Computed values

Compound	Symmetry	System	Theory	Remark	Result	measured
Bi2O2Se	I4/mmm, tetragonal	5 GPa	PBEsol	-	softest optical mode frequency at q = 0 (negative if unstable) 74.79 cm-1; average κ_L at 300 K 5.195 W m-1 K-1; κ_lat ⊥ c at 300 K 6.278 W m-1 K-1; c-axis phonon thermal conductivity κ_ph at T = 300 K 3.028 W m-1 K-1; κ_l,avg (300 K, no isotope scattering) 5.274 W m-1 K-1	Bi2O2Se (I4/mmm) at ambient pressure: thermal conductivity 1 W/(m K) (polycrystal, 295 K, measured total); Bi2O2Se (I4/mmm) at ambient pressure: thermal conductivity 1.74 W/(m K) (single crystal, in the basal plane, 300 K, frequency-domain thermoreflectance), thermal conductivity 0.92 W/(m K) (single crystal, along c, 300 K, frequency-domain thermoreflectance)
non-crystalline Se73Si16Te11	-	-	r²SCAN with HSE06's shift	a learned potential made the glass	RI at 1550 nm 2.653	-
RuMnSc10	P-1, triclinic	-	MACE-MPA-0 (machine-learned potential)	without LO-TO splitting	highest-frequency Γ mode without LO–TO splitting 228 cm-1	-
Ag3P11	Cm, monoclinic	-	r2SCAN	-	mean vibrational wavenumber of the Ag sublattice 83 cm-1; mean vibrational wavenumber of the P sublattice 304 cm-1	-
InMnO3	P63/mmc, hexagonal	Mn 2p3/2 core-level photoemission	r²SCAN+U	-	binding energy relative to the valence band maximum 642.15 eV	-
KSb2	C2/m, monoclinic	free holes	HSE06 + SOC	-	thermopower S with 1e+18 carriers/cm³ at 900 K -94 μV/K; thermopower S with 1e+19 carriers/cm³ at 900 K 391 μV/K; thermopower S with 1e+20 carriers/cm³ at 900 K 298 μV/K; thermopower S with 1e+21 carriers/cm³ at 900 K 102 μV/K	-
h-BN	P63/mmc	N on B's site next to a vacancy of B	HSE06	the host may rearrange around N_B–v_B(-3); N_B–v_B(-3) may not be converged	net spin magnetic moment m_s at defect charge -3 0 μ_B	-
SnS2	R-3m, rhombohedral	Sn on the S site, 6c site at fractional coordinates (0, 0, 0.36), growth optimized for forming this defect	r²SCAN+rVV10 with HSE06 band edges	further charges may be stable	formation energy at the VBM for charge state +4 -5.30 eV; formation energy at the VBM for charge state +3 -3.08 eV; formation energy at the VBM for charge state +2 -1.35 eV; formation energy at the VBM for charge state +1 0.53 eV; formation energy at the VBM for charge state 0 2.27 eV; formation energy at the VBM for charge state -2 6.62 eV	-
SrNi2Sn2O7	I4/mmm	-	r²SCAN+U and HSE06	-	highest LO frequency of the IR-active modes 854 cm-1	-
BiTlRb2O4	I-4, tetragonal	-	r2SCAN	-	Rb 4p electron count per atom (filled states) 5.9; centroid of the occupied Rb 4p PDOS (E_VBM = 0) -11.02 eV; Tl 6s electron count per atom (filled states) 0.9; centroid of the occupied Tl 6s PDOS (E_VBM = 0) -6.21 eV; Tl 6p electron count per atom (filled states) 0.9; centroid of the occupied Tl 6p PDOS (E_VBM = 0) -3.49 eV	-
PtNi2Sc	P4/mmm, tetragonal	-	r2SCAN	-	elastic stiffness constant C11 276 GPa; elastic stiffness constant C12 141 GPa; elastic stiffness constant C13 132 GPa; elastic stiffness constant C33 255 GPa; elastic stiffness constant C44 114 GPa; elastic stiffness constant C66 105 GPa	-
Li2Zr2CoIrSn2	P-4m2	-	r2SCAN	-	hole eff. mass (ab plane) 1.1 m_e; hole effective mass along the c axis 1.8 m_e	-
FeTaGe	Pnma, orthorhombic	-	r2SCAN	-	N(E_F) 0.44 per eV per atom	-
PtPd2Ba	R-3m, rhombohedral	-	r2SCAN	-	computed band gap with SOC 0.00 eV	-
CaMg(CO3)2	P-4n2	-	PBEsol, at the ground state's structure	-	estimated energy separation from the Ce³⁺ 5d state to the conduction band minimum 1.39 eV	-
Mg4CaBaSb4	Cmmm, orthorhombic	1/1 SL	PBE0	-	computed band gap 1.26 eV	-
Zn3Cd2Se3Te2	R3m, rhombohedral	(11-20) plane strained biaxially by +1%	Stillinger-Weber (force field)	-	total energy per atom referenced to zero strain 1.711 meV atom⁻¹; ⟨σ_∥⟩ (tension positive) 1.013 GPa	-
fergusonite NbLuO4	C2/c, monoclinic	uniaxial [010] strain of -1%	HSE06+BSE	doubtful	ground-state direct-exciton binding energy 0.838 eV; lowest dipole-allowed exciton energy 4.963 eV; real part of the complex refractive index at 589 nm with excitonic effects 2.245	-
MnYGe	P4/nmm, tetragonal	-	r2SCAN	-	average Bader volume per Y atom 17.5 Å3; average Bader volume per Mn atom 14.7 Å3; average Bader volume per Ge atom 27.9 Å3	-
K4NaCuO2S	P4/mmm	-	r²SCAN+rVV10 shifted to the HSE06 gap	-	computed offset of the absorption onset above the band gap 0.56 eV; photon energy hν at the 10 per micron onset of direct absorption 4.11 eV; direct-transition absorption coefficient α(589 nm) 0.00 per μm; ideal solar conversion efficiency of a 0.5 micron thick PV cell without phonon-assisted absorption 2.4 %	-
tetragonal CuInSe2(110) with a cubic BaNbO3(110) overlayer	-	-	r²SCAN+rVV10	-	minimum interfacial distance 2.23 Å; interfacial dipole -1.07 eV	-
NbNaS6	Cc, monoclinic	-	r2SCAN	-	ε(0) 8.8	-
CdCl2/WSi2N4 van der Waals heterostructure	-	-	r²SCAN+rVV10 with HSE06 band edges	this method failed a lab check: barrier for holes	E_v(bottom layer) - E_v(top layer) 3.29 eV	-
MgYNO	Pca21	on the lattice of MgLaNO	mBJ	doubtful	m_h* (harmonic average over directions) 0.969 m_e	-
cubic SrO(100) with a fcc Al(100) overlayer	-	-	r²SCAN+rVV10	-	minimum interfacial distance 1.80 Å; interfacial dipole 2.91 eV	-
Ba2AuP	R3m	Si substituting for P, 1 in 7	DD-RSH-CAM	-	computed largest spacing between adjacent energy levels near the Fermi level 0.812 eV; computed electronic gap between occupied and empty levels 0.812 eV; net spin magnetization integrated over the cell 1 μ_B; maximum spin magnetic moment on a single atom 0.096 μ_B	-
NaAg2CrBr6	R3	-	HSE06	-	computed minimum direct band gap 2.30 eV	-
CuMgAs2	Fmmm, orthorhombic	-	r2SCAN	-	N(E_F) 0.37 per eV per atom	-
amorphous Ga0.5Si0.5O1.5N0.17 on GaN	-	-	r²SCAN with hybrid band edges	a learned potential made the glass	E_v(semiconductor) - E_v(insulator) 1.145 eV	-
Ag4TiSc5In2	I4/mmm, tetragonal	-	PBEsol	-	isotropic Poisson ratio (VRH) 0.344; speed of sound (longitudinal, polycrystalline) 4.446 km/s; S-wave velocity of the polycrystalline material 2.168 km/s; θ_D^el 268.3 K	-
InY2RbSe4	R-3m, rhombohedral	-	r²SCAN+rVV10	-	net spin moment 0.00 μB/atom	-
Ti4HfTe10	P-3m1, trigonal	-	r²SCAN+rVV10	-	ΔH_f -0.85 eV atom⁻¹	-